DFT results

Crystal & Symmetry & System & Theory & Remark & Result & observed \\
\hline
Ta$_{2}$NbWC$_{2}$ & P3m1 & - & vdW-DF3-opt2 & - & density of electronic states g(E) within roughly 0.2 eV on either side of the Fermi level 0.327 states/eV per atom & - \\
PtGe2 & Pnnm & on the lattice of PtSi2 & MS-B86bl & - & density of electronic states g(E) within roughly 0.2 eV on either side of the Fermi level 0.301 states/eV per atom & - \\
Ru$_{2}$Ni$_{3}$Al$_{3}$Si$_{2}$ & Amm2 & - & DFT-PBEsol & - & density of electronic states g(E) within roughly 0.2 eV on either side of the Fermi level 0.301 states/eV per atom & - \\
Sc$_{2}$NiAs & Amm2 & - & DFT-r2SCAN & - & density of electronic states g(E) within roughly 0.2 eV on either side of the Fermi level 0.517 states/eV per atom; average electron speed at the Fermi level 3.081 10⁵ m/s & - \\
HfMnAuRh & F$\bar{4}$3m & on the lattice of HfMnIrRh & DFT-PBEsol & - & density of electronic states g(E) within roughly 0.2 eV on either side of the Fermi level 0.747 states/eV per atom; average electron speed at the Fermi level 5.070 10⁵ m/s; spin polarisation of the electronic states near the Fermi level -22.16 %; C12 230.8 GPa; C44 81.60 GPa; largest local spin magnetic moment μ$_{spin}$ 3.634 μB & - \\
FePt$_{4}$ & I4/m & - & TM & - & density of electronic states g(E) within roughly 0.2 eV on either side of the Fermi level 1.246 states/eV per atom; spin polarisation of the electronic states near the Fermi level -21.17 %; largest local spin magnetic moment μ$_{spin}$ 3.194 μB & - \\
AuAl & P6$_{3}$/mmc & on the lattice of AuSn & vdW-DF2 & - & density of electronic states g(E) within roughly 0.2 eV on either side of the Fermi level 0.587 states/eV per atom; average electron speed at the Fermi level 7.244 10⁵ m/s & - \\
LaCoAl$_{5}$ & P4/mmm & at 6 GPa & N12-SX & - & density of electronic states g(E) within roughly 0.2 eV on either side of the Fermi level 0.204 states/eV per atom & - \\
CrPdP & - & thin (10$\bar{1}$0)-oriented layer, about 11 Å thick, with W for the outermost Cr & rev-vdW-DF2 & - & density of electronic states g(E) within roughly 0.2 eV on either side of the Fermi level 0.624 states/eV per atom; spin polarisation of the electronic states near the Fermi level 20.23 %; largest local spin magnetic moment μ$_{spin}$ 2.933 μB & - \\
ScCuSi & P63/mmc & +0.8% biaxial strain in the (0001) plane & rSCAN & - & density of electronic states g(E) within roughly 0.2 eV on either side of the Fermi level 0.384 states/eV per atom; strain-induced change in total energy 1.410 meV/atom; average of the two in-plane principal stresses (tension taken as positive) 1.984 GPa & - \\
Nb$_{3}$Mo$_{2}$Al & P4/mmm & - & MGGAC & - & density of electronic states g(E) within roughly 0.2 eV on either side of the Fermi level 0.521 states/eV per atom & - \\
ordered Ba$_{0.75}$Sr$_{0.25}$Mg & P4/mmm & +3% uniaxial strain along [001], other dimensions held & DFT-PBEsol & - & density of electronic states g(E) within roughly 0.2 eV on either side of the Fermi level 0.866 states/eV per atom; longitudinal stress in uniaxial tension (+) or compression (−) 0.603 GPa & - \\
Ca2NiN2 & C2/m & -0.5% uniaxial strain along [010] & r2SCAN+rVV10 & - & density of electronic states g(E) within roughly 0.2 eV on either side of the Fermi level 0.257 states/eV per atom; strain-induced change in total energy 0.220 meV/atom; longitudinal stress in uniaxial tension (+) or compression (−) -0.942 GPa & - \\
Co$_{2}$NiPd & P2$_{1}$/m & - & optB88-vdW & - & density of electronic states g(E) within roughly 0.2 eV on either side of the Fermi level 1.139 states/eV per atom; spin polarisation of the electronic states near the Fermi level -74.09 %; largest local spin magnetic moment μ$_{spin}$ 1.720 μB & - \\
CoPt$_{4}$(110) & I4/m & 4.3 Å film & DFT-HSE06 & - & density of electronic states g(E) within roughly 0.2 eV on either side of the Fermi level 0.467 states/eV per atom; spin polarisation of the electronic states near the Fermi level -29.37 %; largest local spin magnetic moment μ$_{spin}$ 2.522 μB & - \\
SnTe$_{3}$ & Cmcm & - & BEEF-vdW & - & density of electronic states g(E) within roughly 0.2 eV on either side of the Fermi level 0.618 states/eV per atom; total energy with respect to the P4/nmm structure 20.58 meV/atom & - \\
Fe$_{5}$CoNi & R3m & +3% biaxial strain in the (10-10) plane & DFT-PBEsol & doubtful: the cells may be in different spin or electronic states, so their differences needn't come from the stated change & density of electronic states g(E) within roughly 0.2 eV on either side of the Fermi level 1.387 states/eV per atom; spin polarisation of the electronic states near the Fermi level -11.89 %; largest local spin magnetic moment μ$_{spin}$ 2.337 μB; strain-induced change in total energy 21.21 meV/atom; average of the two in-plane principal stresses (tension taken as positive) 6.766 GPa & - \\
CaPdSi & P4/nmm & - & DFT-PBEsol & - & density of electronic states g(E) within roughly 0.2 eV on either side of the Fermi level 0.598 states/eV per atom; Hill-averaged shear modulus G$_{H}$ 36.69 GPa; E$_{VRH}$ 93.82 GPa; C11 126.7 GPa; C12 30.37 GPa; C13 52.90 GPa & - \\
SrPdAuAg & I$\bar{4}$m2 & on the lattice of CaPdAuAg & DFT-PBEsol & - & density of electronic states g(E) within roughly 0.2 eV on either side of the Fermi level 0.237 states/eV per atom; average electron speed at the Fermi level 8.468 10⁵ m/s; unscreened plasma energy averaged over polarisation directions 5.036 eV; basal-plane Drude plasma energy ħω_p 5.076 eV; intraband plasma frequency ω$_{p}$ (E ∥ c) 4.954 eV; product of resistivity and electron mean free path, averaged over directions 17.09 10⁻¹⁶ Ω m² & - \\
Ag$_{3}$Sn & Pmm2 & - & MS-B86bl & doubtful: it relaxed to a cell whose proportions differ from the given one's by over 8% & density of electronic states g(E) within roughly 0.2 eV on either side of the Fermi level 0.298 states/eV per atom; average electron speed at the Fermi level 9.734 10⁵ m/s & - \\
MgPdAu$_{6}$(110) & Fmmm & 9.3 Å film & DFT-r2SCAN & - & density of electronic states g(E) within roughly 0.2 eV on either side of the Fermi level 0.348 states/eV per atom & - \\
VFe & P4/nmm & - & DFT-r2SCAN & doubtful & density of electronic states g(E) within roughly 0.2 eV on either side of the Fermi level 0.470 states/eV per atom; average electron speed at the Fermi level 4.213 10⁵ m/s; spin polarisation of the electronic states near the Fermi level -6.07 %; largest local spin magnetic moment μ$_{spin}$ 2.432 μB & VFe (Pm-3m): ordered moment 0.91 μB (for Fe, ordered alloy, average Fe moment) \\
MoIr & P4/mmm & - & DFT-HSE06 & - & density of electronic states g(E) within roughly 0.2 eV on either side of the Fermi level 0.336 states/eV per atom; average electron speed at the Fermi level 10.31 10⁵ m/s & - \\
NbSnS$_{2}$Se$_{2}$ & P$\bar{3}$m1 & +2.4% biaxial strain in the (0001) plane & rVV10 & - & density of electronic states g(E) within roughly 0.2 eV on either side of the Fermi level 0.451 states/eV per atom; strain-induced change in total energy 10.97 meV/atom; average of the two in-plane principal stresses (tension taken as positive) 3.051 GPa & - \\
Hf2MoSiC4 & P3m1 & - & optB88-vdW & - & density of electronic states g(E) within roughly 0.2 eV on either side of the Fermi level 0.295 states/eV per atom & - \\
InCuGa$_{2}$Te$_{4}$ & I$\bar{4}$2m & - & DFT-r2SCAN & - & density of electronic states g(E) within roughly 0.2 eV on either side of the Fermi level 0.518 states/eV per atom & - \\
TaAgZn2 & P4mm & on the lattice of TaCuZn2 & DFT-r2SCAN & - & density of electronic states g(E) within roughly 0.2 eV on either side of the Fermi level 0.278 states/eV per atom; average electron speed at the Fermi level 7.750 10⁵ m/s; unscreened plasma energy averaged over polarisation directions 5.779 eV; basal-plane Drude plasma energy ħω_p 6.261 eV; intraband plasma frequency ω$_{p}$ (E ∥ c) 4.667 eV; product of resistivity and electron mean free path, averaged over directions 12.34 10⁻¹⁶ Ω m² & - \\
Ta$_{4}$Ni$_{3}$ & P6/mmm & - & DFT (LDA) & - & density of electronic states g(E) within roughly 0.2 eV on either side of the Fermi level 0.886 states/eV per atom & - \\
ordered RhPdSb$_{0.5}$As$_{0.5}$ & P4mm & +2% uniaxial strain along [110] & DFT-r2SCAN & - & density of electronic states g(E) within roughly 0.2 eV on either side of the Fermi level 0.151 states/eV per atom; strain-induced change in total energy 3.339 meV/atom; longitudinal stress in uniaxial tension (+) or compression (−) 3.128 GPa & - \\
Sc$_{6}$Zr$_{2}$Ag(10$\bar{1}$0) & P$\bar{6}$2m & 14.6 Å film & DFT-HSE06 & - & density of electronic states g(E) within roughly 0.2 eV on either side of the Fermi level 1.102 states/eV per atom & - \\
fct FePt & - & - & DFT-PBEsol & - & density of electronic states g(E) within roughly 0.2 eV on either side of the Fermi level 0.638 states/eV per atom; average electron speed at the Fermi level 5.083 10⁵ m/s; spin polarisation of the electronic states near the Fermi level -34.85 %; largest local spin magnetic moment μ$_{spin}$ 2.901 μB & ordered moment 2.8 μB (for Fe, by neutron diffraction, on a bulk sample) \\
Hf3InO & Cmcm & -1.5% biaxial strain in the (001) plane & DFT-PBEsol & - & density of electronic states g(E) within roughly 0.2 eV on either side of the Fermi level 0.446 states/eV per atom; strain-induced change in total energy 7.035 meV/atom; average of the two in-plane principal stresses (tension taken as positive) -4.483 GPa & - \\